Simulation summary

r2SCAN+rVV10 run on Sn2S3 (space group P21/m) finished: volume = 24.2 Å³ per atom; vs experiment: Sn2S3 (Pnma): volume = 23.28 Å³/atom (diffraction)
SOGGA11 run on AgBaZn6 (space group P4/mmm) finished: volume = 22.4 Å³ per atom
hybrid DFT (HSE06) run on BrI2Li3 (space group Cmc21) finished: volume = 30.2 Å³ per atom
MACE-MPA-0 (machine-learned potential) run on CGeSi (space group P3m1) finished: volume = 14.0 Å³ per atom
DFT (PBEsol) run on CsZnTlF4 (space group I4mm) finished: volume = 18.0 Å³ per atom
DFT (r2SCAN) run on HO5VZn2 (space group Pnma) finished: volume = 10.8 Å³ per atom
DFT (r2SCAN) run on PtSeTe (space group Pmn21) finished: volume = 23.4 Å³ per atom
DFT (PBEsol) run on Ge2HfO8Ti (space group I-4), (001) plane strained biaxially by -0.8% finished: volume = 9.7 Å³ per atom
r2SCAN+U run on LiMn2O4 (space group C2/m) finished: volume = 10.1 Å³ per atom; vs experiment: LiMn2O4 (Fd-3m): volume = 10.01 Å³/atom (295 K, diffraction)
DFT (r2SCAN) run on Hf3LaN4 (space group R-3m) finished: volume = 12.9 Å³ per atom
rev-vdW-DF2 run on K2PbS3SeTh (space group Pm) finished: volume = 29.0 Å³ per atom
DFT (PBEsol) run on As3BiGa4 (space group P-43m) finished: volume = 25.0 Å³ per atom
r2SCAN+rVV10 run on I5MgRb3 (space group I4/mcm) finished: volume = 42.5 Å³ per atom
DFT (PBEsol) run on GaHO2 (space group R3m) finished: volume = 8.7 Å³ per atom; vs experiment: GaHO2 (Pnma): volume = 8.22 Å³/atom (293 K, diffraction)
DFT (r2SCAN) run on Ni3Zn (space group Pm-3m) finished: volume = 11.0 Å³ per atom
MACE-MPA-0 (machine-learned potential) run on GeO (space group Cmce) finished: volume = 15.7 Å³ per atom